With PBEsol, we obtain for tetragonal GaAl2BN4 (space group I-42m) (under biaxial strain of -3% in the (001) plane, other dimensions fixed) a low-frequency dielectric constant of 9.
Calculations on the (110) surface plane of monoclinic Pb7S3Se4 (space group C2/m) (8.3 Å thin film) with r2SCAN yield a surface IP of 4.9 eV.
Calculations on the (520) surface plane of orthorhombic Zn4Sb2Te3 (space group P2221) with r2SCAN+rVV10 yield a surface energy γ of 0.5 J/m2.
Calculations on 413 MAX phase AlTi4N3 with PBE+D3 yield a bulk elastic modulus of 214 GPa. When it is measured, the bulk modulus is 216 GPa (powder, synchrotron X-ray diffraction in a diamond anvil cell to 55 GPa).
Calculations on rhombohedral AgSnBi (space group R-3m) with r2SCAN+rVV10 yield a DOS at the Fermi level (SOC included) of 0.27 per eV per atom.
With r2SCAN, we obtain for ZrCoZn (space group Imma) a net spin moment of 0.3 μB/atom.
Calculations on trigonal KNaCu2Te2 (space group P-3m1) with optB88-vdW yield a CBM effective mass of 0.11 m0.
With r2SCAN, we obtain for cubic TiV2W (space group Fm-3m) (remark: metallic, and in good metals electrons carry most of the heat) a B/G of 2.53, a longitudinal wave speed c_L of 5.18 km/s, a v_t of 2.63 km/s, an average acoustic velocity of 2.95 km/s, a Debye temperature θ_D of 356 K and a minimum lattice thermal conductivity of 0.96 W/m-K.
Calculations on a Cl_O center in titanium(IV) oxide-II with r2SCAN with HSE06 band edges (remark: further charges may be stable) yield a luminescence band width at 300 K for capture of a hole by the defect with charge 0 of 0.56 eV.
With r2SCAN, we obtain for tetragonal FePd5As (space group P4/mmm) a resistivity × MFP, worst axis of 46.8 ×10⁻¹⁶ Ω m².
Calculations on tetragonal LaYNb (space group P4/nmm) with r2SCAN yield an interband contribution to ε_2 at 0.5 eV of 71, an interband contribution to ε_2 at 0.75 eV of 53, an interband contribution to ε_2 at 1 eV of 46, an interband contribution to ε_2 at 1.25 eV of 38, an interband contribution to ε_2 at 1.5 eV of 30 and an interband contribution to ε_2 at 2 eV of 21.
Calculations on the (100) surface plane of orthorhombic Yb3Co (space group Pnma) (10.7 Å thin film) with r2SCAN+rVV10 yield a work function Φ of 2.9 eV.